Ti5AuSb3 (space group P6_3/mcm)
functional: r2SCAN meta-GGA
product of resistivity and electron mean free path along the least favourable axis: 34.5 ×10⁻¹⁶ Ω m²

GaBrI2 (space group P-1)
functional: rVV10
minimum optical phonon frequency ω_min at the Γ point (imaginary modes negative): 24.84 cm^-1

ZrTi2Ni4As4 (space group Pm)
functional: r2SCAN meta-GGA
number of electrons in occupied 4d states per Zr atom: 3.2
centre of gravity of the occupied Zr 4d states with respect to the Fermi energy: -3.09 eV
number of electrons in occupied 3d states per Ti atom: 3.0
centre of gravity of the occupied Ti 3d states with respect to the Fermi energy: -2.36 eV
number of electrons in occupied 3d states per Ni atom: 8.9
centre of gravity of the occupied Ni 3d states with respect to the Fermi energy: -2.33 eV

boron monoselenide (space group R-3m), atomically thin sheet, 1 ML
functional: HSE06+D3(BJ)
calculated band gap: 3.89 eV

CaBeNbN3 (space group P2_1/m)
functional: HSE06 hybrid DFT
calculated band gap: 1.74 eV

Ti4MnCo (space group P4/mmm)
functional: r2SCAN meta-GGA
shortest Ti–Co distance: 2.58 angstrom
shortest Ti–Mn distance: 2.79 angstrom

Si (100) covered by KCl (100)
functional: HSE06 hybrid DFT
remark: this method missed its lab check
CBO (film relative to the substrate): 1.87 eV

delafossite CuAlO2 (space group R-3m), (11-20) surface, 7.1 Å film
functional: r2SCAN+D3(BJ)
surface energy σ: 1.85 J/m^2

Mg4Ir2Au (space group I4/mmm)
functional: r2SCAN meta-GGA
plasma frequency ω_p: 4.66 eV
square root of the mean-square Fermi velocity: 7.03 ×10⁵ m/s
ρ_0 × λ: 16.6 ×10⁻¹⁶ Ω m²
minimum plasma energy ħω_p: 2.22 eV
maximum plasma energy ħω_p: 5.49 eV
product of resistivity and electron mean free path along the most favourable axis: 12.0 ×10⁻¹⁶ Ω m²

Ni3Pt4Al (space group I4/mmm)
functional: r2SCAN meta-GGA
imaginary dielectric function ε_2 (interband only) at 0.5 eV: 94
imaginary dielectric function ε_2 (interband only) at 0.75 eV: 60
imaginary dielectric function ε_2 (interband only) at 1 eV: 55
imaginary dielectric function ε_2 (interband only) at 1.25 eV: 39
imaginary dielectric function ε_2 (interband only) at 1.5 eV: 30
imaginary dielectric function ε_2 (interband only) at 2 eV: 22

Cu2ZnSiTeSe3 (space group Cm), (110) surface, ending in half a plane of Zn over Se, from the bulk band edges
functional: HSE06 hybrid DFT
surface EA: 4.30 eV

(112) W2CoB2 surface (space group Immm), non-spin-polarized
functional: r2SCAN meta-GGA
surface energy σ: 3.28 J/m^2

Ti6IrPd (space group I4/mmm)
functional: r2SCAN meta-GGA
electronic density of states at the Fermi level N(E_F): 1.02 per eV per atom

W2Rh3Ir3 (space group P-6m2)
functional: r2SCAN meta-GGA
N(E_F) with SOC: 0.66 per eV per atom
cohesive energy per atom with spin-orbit coupling (SOC): 6.60 eV/atom

Ba2ZnN2 (space group I4/mmm), Li atom occupying a Zn lattice site (Li(Zn)), growth conditions giving the lowest defect formation energy
functional: r2SCAN with HSE06 band edges
midgap formation energy: 1.36 eV

Cs3GdSb2O6 (space group P-3m1), calculated at 300 K
functional: r2SCAN meta-GGA
lattice contribution to the thermal conductivity parallel to a: 2.8 W/mK
lattice thermal conductivity κ_l in the b direction: 2.8 W/mK
κ_lat (c axis): 1.0 W/mK

Co2Ga (space group Pnma)
functional: r2SCAN meta-GGA
site-projected magnetic moment of Ga: -0.04 Bohr magnetons

MgFe2O5 (space group Cmcm), calculated at 600 K
functional: r2SCAN+U
50% quantile of the κ_L-weighted phonon frequency distribution: 83 cm^-1
90% quantile of the κ_L-weighted phonon frequency distribution: 276 cm^-1

BaZn3P3 (space group Pm-3n), neutral vacancy on the P sublattice (V(P)), pure-element reservoirs, 28-atom supercell
functional: vdW-DF
remark: doubtful: it includes the strain energy of another functional's geometry
formation energy: 0.55 eV

MgNiP (space group Pnma)
functional: r2SCAN meta-GGA
heat of formation: -0.65 eV/atom

RhSnBi (space group F-43m)
functional: r2SCAN meta-GGA
calculated band gap: 0.00 eV

Ta2Cr3Mn (space group R-3m)
functional: r2SCAN meta-GGA
remark: without LO-TO splitting
ω_max(Γ): 398 cm^-1

crystalline W3TaN4 deposited on amorphous HfO2
functional: r2SCAN meta-GGA
remark: a learned potential made the glass; this method failed its lab check
EWF: 4.915 eV

bismuth telluride chloride (space group P3m1)
functional: r2SCAN+rVV10
electron effective mass m*: 0.21 m_0
observed: BiTeCl (P63mc): electron mass = 0.191 m_e (doped, in the basal plane, Shubnikov-de Haas oscillations)